crystal, symmetry, functional, result, experiment
BiAsTe2S, "P2/m, monoclinic", HSE03, calculated min. direct gap 0.562 eV, -
ilmenite-type magnesium titanate, -, r²SCAN, "Pugh's ratio B/G 1.88; compressional wave velocity 8.85 km/s; v_t 4.94 km/s; v_m 5.50 km/s; Debye temperature θ_D 754 K; κ_L,min 2.2 W m⁻¹ K⁻¹", "longitudinal speed of sound 8.38 km/s (ilmenite structure, polycrystal), transverse speed of sound 4.49 km/s (ilmenite structure, polycrystal), Debye temperature 687 K (from elastic constants, from the density and sound velocities measured by Liebermann)"